Values from experiment

Ti4Cu2O (E9_3, Fd-3m, Z = 16) | lab-measured | cell volume 1509 Å³
SrMn2As2 (trigonal, corrugated honeycomb Mn layers, P-3m1, Z = 1, single crystal, 5 K, single-crystal neutron diffraction) | lab-measured | cell volume 115.4 Å³
Bi2Sr2CuO6 (tetragonal, I4/mmm, Z = 2) | lab-measured | cell volume 357.1 Å³
CsTmS2 (R-3m, hexagonal axes, Z = 3) | lab-measured | cell volume 335.4 Å³
BiSeI (Pnma, Z = 4) | lab-measured | cell volume 388.9 Å³
TiS2 (1T, P-3m1, 3 atoms per cell) | lab-measured | cell volume 57.06 Å³
NaCl (Fm-3m, 8 atoms per cell) | lab-measured | cell volume 173.7 Å³
Li2ReO3 (R-3c, hexagonal axes, 36 atoms per cell, neutron powder diffraction) | lab-measured | cell volume 316.5 Å³
MgZrMo3O12 (Pna21, 68 atoms per cell, 298 K, diffraction) | lab-measured | cell volume 1197 Å³
V3Si (A15, Pm-3n, Z = 2, polycrystal, Si-poor V3Si, sample contains parasitic second phase, powder x-ray diffraction) | lab-measured | cell volume 106.4 Å³
ZrCoF6 (R-3, hexagonal axes, 24 atoms per cell, diffraction) | lab-measured | cell volume 361.8 Å³
CeRu2Si2 (ThCr2Si2 type, I4/mmm, Z = 2) | lab-measured | cell volume 171.9 Å³
Mg2SiO4 (Pnma, Z = 4, 298 K, diffraction) | lab-measured | cell volume 290.3 Å³
SnFe3C (cubic antiperovskite, Pm-3m, 5 atoms per cell) | lab-measured | cell volume 57.83 Å³
UPt3 (P63/mmc, 8 atoms per cell, 300 K) | lab-measured | cell volume 140.3 Å³
LaMnAsO (P4/nmm, Z = 2, quoted from Nientiedt et al. 1997) | lab-measured | cell volume 153.6 Å³
Fe3C (ε, P6322, Z = 2) | lab-measured | cell volume 85.71 Å³
NiAsS (P213, Z = 4, diffraction) | lab-measured | cell volume 183.3 Å³
PrH2 (face-centred cubic, Fm-3m, Z = 4) | lab-measured | cell volume 167.7 Å³
NdIrP (I41md, Z = 4, X-ray diffraction) | lab-measured | cell volume 235 Å³
Ag3AsSe3 (R3c, hexagonal axes, Z = 6, diffraction) | lab-measured | cell volume 968.4 Å³
VAl3 (tetragonal, I4/mmm, Z = 4) | lab-measured | cell volume 237.8 Å³
TlReO4 (scheelite, I41/a, 24 atoms per cell) | lab-measured | cell volume 442.4 Å³
Sb2V3 (Fe3Sn2 type, R-3m, hexagonal axes, Z = 6, X-ray diffraction) | lab-measured | cell volume 543 Å³